Computed values

When CuCrO2 (R-3m) is measured, the C11 is 242 GPa (experimental value quoted from Aktas et al.). At the rev-vdW-DF2 level, CuCrO2 (space group R-3m) shows an isotropic shear modulus of 51.4 GPa, a Young's modulus (isotropic average) of 139 GPa, a Poisson's ratio of a randomly oriented polycrystal of 0.350, an elastic constant C11 of 192 GPa, an elastic constant C12 of 74.0 GPa and an elastic constant C13 of 143 GPa. When YNi2B2C (I4/mmm) is measured, the C11 is 284 GPa (single crystal, 300 K, ultrasonic time of flight), the C12 is 145 GPa (300 K, time of flight) and the C13 is 125 GPa (single crystal, 300 K, resonant ultrasound spectroscopy). At the r2SCANh level, yttrium nickel borocarbide (space group I4/mmm, #139) shows an isotropic shear modulus of 80.1 GPa, a Young's modulus (isotropic average) of 212 GPa, a Poisson's ratio of a randomly oriented polycrystal of 0.322, an elastic constant C11 of 307 GPa, an elastic constant C12 of 144 GPa and an elastic constant C13 of 152 GPa. According to vdW-DF3-opt2, rhenium tetraboride (space group P6_3/mmc, #194) has an isotropic shear modulus of 222 GPa, a Young's modulus (isotropic average) of 539 GPa, a Poisson's ratio of a randomly oriented polycrystal of 0.215, an elastic constant C11 of 574 GPa, an elastic constant C12 of 130 GPa and an elastic constant C13 of 124 GPa. In the lab, LiAlSi2O6 (C2/c) shows a shear modulus of 72 GPa (spodumene, single crystal, 298 K, isotropic average) and a Poisson's ratio of 0.26 (spodumene, isotropic Voigt-Reuss-Hill average from single-crystal elastic constants). In the lab, LiAlSi2O6 (keatite type, P41212) shows a Young's modulus of 118 GPa (ceramic). At the HSEsol level, LiAlSi2O6 (space group C2/c, #15) shows an isotropic shear modulus of 85.6 GPa, a Young's modulus (isotropic average) of 216 GPa, a Poisson's ratio of a randomly oriented polycrystal of 0.260, an elastic constant C11 of 231 GPa, an elastic constant C12 of 102 GPa and an elastic constant C13 of 109 GPa. When NaCl (Fm-3m) is measured, the shear modulus is 14.9 GPa, the Young's modulus is 40 GPa (rock salt), the Poisson's ratio is 0.26 (single crystal, 300 K, isotropic average of handbook single-crystal elastic constants), the C11 is 48.7 GPa (halite, single crystal) and the C12 is 12.6 GPa (single crystal). At the vdW-DF-cx level, sodium chloride shows an isotropic shear modulus of 15.5 GPa, a Young's modulus (isotropic average) of 38.4 GPa, a Poisson's ratio of a randomly oriented polycrystal of 0.237, an elastic constant C11 of 54.7 GPa, an elastic constant C12 of 9.2 GPa and an elastic constant C13 of 9.2 GPa. Experimentally, Os (P63/mmc) has a shear modulus of 275.2 GPa (single crystal, Hill average of measured single-crystal constants), a Young's modulus of 675.2 GPa (single crystal, Hill average of measured single-crystal constants), a Poisson's ratio of 0.25 (hcp, 298 K, annealed), a C11 of 749.5 GPa (single crystal, 300 K), a C12 of 229.9 GPa (single crystal, 300 K) and a C13 of 217.8 GPa (single crystal, 300 K). At the r²SCAN level, hexagonal close-packed osmium shows an isotropic shear modulus of 281 GPa, a Young's modulus (isotropic average) of 693 GPa, a Poisson's ratio of a randomly oriented polycrystal of 0.233, an elastic constant C11 of 789 GPa, an elastic constant C12 of 242 GPa and an elastic constant C13 of 236 GPa. According to BEEF-vdW, scheelite-type barium molybdate has an isotropic shear modulus of 22.9 GPa, a Young's modulus (isotropic average) of 59.8 GPa, a Poisson's ratio of a randomly oriented polycrystal of 0.304, an elastic constant C11 of 83.4 GPa, an elastic constant C12 of 42.1 GPa and an elastic constant C13 of 34.5 GPa. Experimentally, BaSnO3 (Pm-3m) has a shear modulus of 99.9 GPa (cubic, ceramic), a Young's modulus of 244 GPa (ceramic, 298 K, 95% dense) and a Poisson's ratio of 0.221 (polycrystal, 95% dense, ultrasonic pulse-echo). At the B3LYP level, cubic barium stannate (space group Pm-3m, #221) shows an isotropic shear modulus of 95.1 GPa, a Young's modulus (isotropic average) of 234 GPa, a Poisson's ratio of a randomly oriented polycrystal of 0.232, an elastic constant C11 of 264 GPa, an elastic constant C12 of 86.8 GPa and an elastic constant C13 of 86.8 GPa. In experiments on TbVO4 (I41/amd), the C11 is 240 GPa and the C12 is 55 GPa. At the PBE+U level, zircon-type terbium vanadate shows an isotropic shear modulus of 48.7 GPa, a Young's modulus (isotropic average) of 130 GPa, a Poisson's ratio of a randomly oriented polycrystal of 0.330, an elastic constant C11 of 226 GPa, an elastic constant C12 of 43.4 GPa and an elastic constant C13 of 81.7 GPa. According to vdW-DF3-opt2, SrIn2As2 (space group P6_3/mmc, #194) has an isotropic shear modulus of 29.3 GPa, a Young's modulus (isotropic average) of 72.6 GPa, a Poisson's ratio of a randomly oriented polycrystal of 0.240, an elastic constant C11 of 87.8 GPa, an elastic constant C12 of 25.6 GPa and an elastic constant C13 of 26.9 GPa. Measurements on Cd (P63/mmc) find a shear modulus of 24.1 GPa, a Young's modulus of 49.6 GPa (293 K, isotropic aggregate), a Poisson's ratio of 0.3 (polycrystal, 295 K), a C11 of 116 GPa (hcp, single crystal), a C12 of 39.3 GPa (hcp, 293 K) and a C13 of 39.9 GPa (hexagonal, single crystal, 300 K). According to B3LYP, hcp cadmium has an isotropic shear modulus of 13.7 GPa, a Young's modulus (isotropic average) of 35.9 GPa, a Poisson's ratio of a randomly oriented polycrystal of 0.313, an elastic constant C11 of 71.7 GPa, an elastic constant C12 of 39.8 GPa and an elastic constant C13 of 18.5 GPa. In the lab, KZnF3 (Pm-3m) shows a shear modulus of 39.2 GPa (perovskite, 295 K, Hill average of measured single-crystal constants, ultrasonic pulse), a Poisson's ratio of 0.289 (cubic perovskite, 295 K, Hill average of measured single-crystal elastic constants, ultrasonic pulse), a C11 of 134.5 GPa and a C12 of 52.7 GPa. According to vdW-DF3-opt2, cubic perovskite potassium zinc fluoride has an isotropic shear modulus of 37.0 GPa, a Young's modulus (isotropic average) of 96.1 GPa, a Poisson's ratio of a randomly oriented polycrystal of 0.298, an elastic constant C11 of 136 GPa, an elastic constant C12 of 51.1 GPa and an elastic constant C13 of 51.1 GPa.